Calculated properties

Formula; Symmetry; Case; Method; Result; measured
LaNiGe; P-6m2; -; PBEsol; "c13 70.58 GPa; c33 113.0 GPa; c44 22.69 GPa; free-carrier plasma energy averaged over all directions 3.928 eV; in-plane Drude plasma frequency 4.484 eV; ħω_p,c 2.463 eV"; -
V2Bi4O11; #8; -; GW (G₀W₀@r²SCAN); calculated E_g 4.14 eV; -
Sn2Cu2Eu; #12; (100) slab, Eu termination above Sn; r2SCAN; WF 2.43 eV; -
InCd2AgSe4; #121; H in an interstitial position (H_i); HSE06; "(+/0) CTL above the VBM 1.18 eV; (+/0) CTL below the CBM 0.01 eV"; -
cubic BAs; #216; +2% biaxial strain in the (110) plane, other dimensions held; r2SCAN; minimum optical phonon frequency ω_min at the Γ point (imaginary modes negative) 660.8 cm⁻¹; -
Bi2SrBaS5; #8; -; PBEsol; "longitudinal acoustic velocity (polycrystalline average) 3.881 km s⁻¹; polycrystalline transverse sound velocity 1.916 km s⁻¹; θ_D^el 209.4 K"; -
NiZnF6; #148; at 600 K; r²SCAN+U; "Λ_median of heat-carrying phonons 10 nm; median group speed of heat-conducting phonon modes 3.2 km s⁻¹; thermal-conductivity-weighted median phonon lifetime 3.3 ps"; -
TiNdGe; #129; -; HSE06; "electronic density of states near the Fermi level (within about 0.2 eV) 1.187 states/eV per atom; DOS spin polarization near E_F 44.85 %; largest local spin magnetic moment μ_spin 3.505 Bohr magnetons"; ordered moment 2.48 μB (for Nd, at 2 K, by neutron diffraction, on a powder)
NpScSr2O6; #14; -; r²SCAN+U; enthalpy of formation -3.49 eV/atom; -
AlTiTaO6; P42nm; (100) surface, 4.6 Å film; AM05; calculated lowest direct bandgap 3.284 eV; -
Ir2La2Ca; #127; -; r2SCAN; "reflectance at 450 nm 56 %; reflectance at 550 nm 52 %; reflectance at 633 nm 55 %; reflectance at 650 nm 55 %"; -
monoclinic NbAlO4; #12; Mg incorporated on the Al sublattice (Mg_Al), in the growth that favours it most; r²SCAN with HSE06 band edges; defect formation enthalpy with the Fermi energy at midgap 1.06 eV; -